Values from experiment

compound, source, conventional cell volume [Å³]
"CeN (B1, Fm-3m, Z = 4)", measured, 128.3
"Pb5Ge3O11 (ferroelectric, trigonal P3, P3, 57 atoms per cell)", measured, 955.4
"CsCrCl3 (α, P63/mmc, 10 atoms per cell, single crystal, X-ray diffraction)", measured, 284.5
"Cs3Cu2Br5 (Pnma, Z = 4, diffraction)", measured, 1427
"Bi8Se9 (R-3m, hexagonal axes, 51 atoms per cell)", measured, 1455
"SmPtGe (Pmmn, 24 atoms per cell, X-ray diffraction)", measured, 475.4
"Cs3As5O9 (P31m, 17 atoms per cell, diffraction)", measured, 373.1
"Mg2SnO4 (spinel, Fd-3m, Z = 8)", measured, 636.3
"U2N2As (Ce2O2S type, P-3m1, 5 atoms per cell)", measured, 85.72
"BaMg(CO3)2 (R-3c, hexagonal axes, Z = 6, single crystal, 293 K, single-crystal X-ray diffraction)", measured, 733.2
"CdH14C5N2Cl4 (P212121, 104 atoms per cell, 291 K, diffraction)", measured, 1203
"Ag2O (Pn-3m, 6 atoms per cell, 15 K, X-ray powder diffraction)", measured, 106.8
"Zn2P2O7 (C2/c, 132 atoms per cell, 350 K, diffraction)", measured, 1455
"GdCo2 (Fd-3m, 24 atoms per cell)", measured, 379.5
"LiZn (Fd-3m, 16 atoms per cell, diffraction)", measured, 239.4
"Mn3AgN (Pm-3m, 5 atoms per cell, diffraction)", measured, 64.94